First-principles data

Zr5Ge3 (P63/mcm, hexagonal) by r2SCAN → maximum phonon frequency 298 cm⁻¹, arithmetic mean of the phonon frequencies 172 cm⁻¹, Debye temperature θD from the average phonon frequency 329 K, widest gap in the phonon density of states 0 cm⁻¹, zero-point energy (ZPE) 31.9 meV per atom, isochoric specific heat capacity (298 K) 0.278 J/g·K
MoMnCo (Imma, orthorhombic) by r2SCAN → ε2 at 0.5 eV excluding the intraband (Drude) term 78, ε2 at 0.75 eV excluding the intraband (Drude) term 61, ε2 at 1 eV excluding the intraband (Drude) term 57, ε2 at 1.25 eV excluding the intraband (Drude) term 53, ε2 at 1.5 eV excluding the intraband (Drude) term 47, ε2 at 2 eV excluding the intraband (Drude) term 33
Ba3Al2MoO9 (P-3m1), at 2 GPa by PBEsol (remark: without LO-TO splitting) → highest optical phonon frequency at Γ 750 cm⁻¹
BaGa2Se4 (Cccm, orthorhombic) by r2SCAN+rVV10 and r2SCAN → electron polaron coupling constant α 1.07, polaronic binding energy of a conduction electron 26 meV, e⁻ polaron eff. mass 0.44 m₀, Fröhlich polaron coupling constant for holes 1.84, binding energy E_pol of a hole polaron 44 meV, m_pol (holes) 1.2 m₀
B11 TiAu by r2SCAN0 → mean atomic volume 16.6 Å³/atom; vs measured: TiAu (Pm-3m): volume 17.23 Å³/atom (diffraction)
Sc4InSnN (Cmcm, orthorhombic) by r2SCAN → number of electrons in occupied 5s states per Sn atom 1.4, Sn 5s-band center vs. EF (occupied states) -7.79 eV, number of electrons in occupied 5p states per Sn atom 3.4, Sn 5p-band center vs. EF (occupied states) -2.28 eV, number of electrons in occupied 2p states per N atom 4.2, N 2p-band center vs. EF (occupied states) -4.51 eV
HoCoB5O10 (P21/c, monoclinic) by r2SCAN+U → single-crystal elastic constant C44 71.4 GPa, single-crystal elastic constant C55 73.8 GPa, single-crystal elastic constant C66 61.1 GPa, single-crystal elastic constant C15 42.4 GPa, single-crystal elastic constant C25 7.9 GPa, single-crystal elastic constant C35 -13.2 GPa
zinc tungsten oxide (ZnWO4) (C2/c, monoclinic), T = 300 K by r2SCAN+rVV10 → heat-carrier mean free path (median) 28 nm, median heat-carrier speed 2.4 km/s, median relaxation time of heat-carrying phonons 11 ps
Cs2YPuS4 (P2/m, monoclinic) by r2SCAN+rVV10 → number of electrons in occupied 5p states per Cs atom 5.9, occupied Cs 5p band center relative to the valence band maximum -9.42 eV, number of electrons in occupied 4d states per Y atom 1.7, number of electrons in occupied 6d states per Pu atom 2.0, number of electrons in occupied 5f states per Pu atom 5.3, occupied Pu 5f band center relative to the valence band maximum -0.70 eV
Sc4MnRh5 (P4/mmm) by r2SCAN → Sc-3d N(EF) per eV per Sc atom 0.19, Mn-3d N(EF) per eV per Mn atom 0.15, Rh-4d N(EF) per eV per Rh atom 0.14
Ta3Zn (Pm-3n, cubic) by PET-OMat-S (machine-learned potential) → lowest optical phonon frequency at Γ (imaginary shown as negative) 51.57 cm⁻¹
Ba2Pt4AuIn3 (P-4m2, tetragonal) by r2SCAN → Ba-site Vzz 0.33 ×10²¹ V/m², asymmetry parameter η of the Ba EFG tensor 0.61, magnitude of the Ba quadrupole coupling constant 1.88 MHz, highest Ba NQR frequency 0.996 MHz